- RhPt2 (P-3m1): PBEsol+DMFT γel 16.446 mJ/(mol K²)
- Co-Cu compound CoCu (No. 166): PBEsol+DMFT γel 16.434 mJ/(mol K²)
- Lu-Ir-Ni compound Lu₂IrNi₃ (No. 166): PBEsol+DMFT γel 17.700 mJ/(mol K²)
- Ti-Ta compound Ti₈Ta (No. 139), (110)-oriented surface, 12.2 Å thick: PBEsol+DMFT γel 69.561 mJ/(mol K²)
- C54 TiSi₂ (No. 70): PBEsol+DMFT γel 2.907 mJ/(mol K²) [observed: Sommerfeld coefficient = 3.36 mJ/(mol K²) (face-centred orthorhombic, single crystal, low-temperature heat capacity)]
- Ti-Pt-Ni-Al compound Ti₂PtNiAl₂ (No. 187): PBEsol+DMFT γel 14.616 mJ/(mol K²)
- Ir2RhAl3 (Cmmm): PBEsol+DMFT γel 4.332 mJ/(mol K²)
- Ru2O5 (C2/m): PBEsol+DMFT γel 5.460 mJ/(mol K²)
- Mn-Fe compound MnFe₃ (No. 194): PBEsol+DMFT γel 16.724 mJ/(mol K²)
- Sc-Hf-Ru-Co compound ScHfRuCo (No. 99): PBEsol+DMFT γel 4.856 mJ/(mol K²)
- V₂CSe₂ (No. 166): PBEsol+DMFT γel 3.775 mJ/(mol K²)
- Ta4FeCu3 (Pmmm), on the lattice of Hf4FeCu3: PBEsol+DMFT γel 26.224 mJ/(mol K²)
- titanium selenide TiSe₂ (No. 186), biaxially strained by -1.6% in the (0001) plane: PBEsol+DMFT γel 2.730 mJ/(mol K²)
- nickel tantalum selenide NiTa₂Se₆ (No. 12), at p = 2 GPa: PBEsol+DMFT γel 4.284 mJ/(mol K²)
- Co-Ni compound Co₄Ni (No. 71), ε_biax = +1.6% in the (100) plane, all other strains zero: PBEsol+DMFT γel 92.00 mJ/(mol K²)
- delafossite PdCoO₂ (No. 166), [11-20], [1-100] shear strain component = +1.2%: PBEsol+DMFT γel 1.412 mJ/(mol K²) [observed: unstrained PdCoO2 (R-3m): Sommerfeld coefficient = 1.28 mJ/(mol K²)]
- TaRuSi (P-6m2): PBEsol+DMFT γel 3.705 mJ/(mol K²) [observed: TaRuSi (Ima2): Sommerfeld coefficient = 7.86 mJ/(mol K²) (at low temperatures, from the heat capacity, on a polycrystal)]
- Ni-Cu compound Ni₂Cu (No. 15), (001)-oriented surface, 6.1 Å thick: PBEsol+DMFT γel 62.97 mJ/(mol K²)
- CsCl-type RuSi (No. 221), [110], [001] shear strain component = +3.38%: PBEsol+DMFT γel 0.480 mJ/(mol K²)
- Mo-Pd compound MoPd (No. 51): PBEsol+DMFT γel 4.276 mJ/(mol K²)
- ZrMoGe (Pnma): PBEsol+DMFT γel 4.077 mJ/(mol K²)
- hafnium tungsten ruthenium oxide HfW₂RuO₈ (No. 35), (010)-oriented surface, 6.9 Å thick: PBEsol+DMFT γel 44.60 mJ/(mol K²)
- iron palladium sulfide FePd₂S₂ (No. 72): PBEsol+DMFT γel 7.525 mJ/(mol K²)
- Sc-Pd-Ga compound ScPdGa (No. 62): PBEsol+DMFT γel 3.246 mJ/(mol K²)
- NbWCN (Amm2): PBEsol+DMFT γel 1.056 mJ/(mol K²)
- Ti-Pd compound Ti₂Pd₃ (No. 63): PBEsol+DMFT γel 10.840 mJ/(mol K²)
- Nb-Pd compound Nb₈Pd, (001)-cut slab, film thickness ~14 Å, {110}-oriented with respect to the parent cubic axes, Ta in place of the outermost Nb: PBEsol+DMFT γel 23.031 mJ/(mol K²)
- Sc2OsPd (P4/mmm): PBEsol+DMFT γel 2.712 mJ/(mol K²)
- Ca₂Pd₂CoNiP₄ (No. 21): PBEsol+DMFT γel 27.29 mJ/(mol K²)
- Rh-Pt-Al compound Rh₃PtAl₄ (No. 47), at p = 6 GPa: PBEsol+DMFT γel 4.752 mJ/(mol K²)
- Mo-Au compound MoAu₅ (No. 38): PBEsol+DMFT γel 25.026 mJ/(mol K²)
- Cr-Ir compound CrIr₅ (No. 38), (110)-oriented surface, 4.6 Å thick: PBEsol+DMFT γel 18.774 mJ/(mol K²)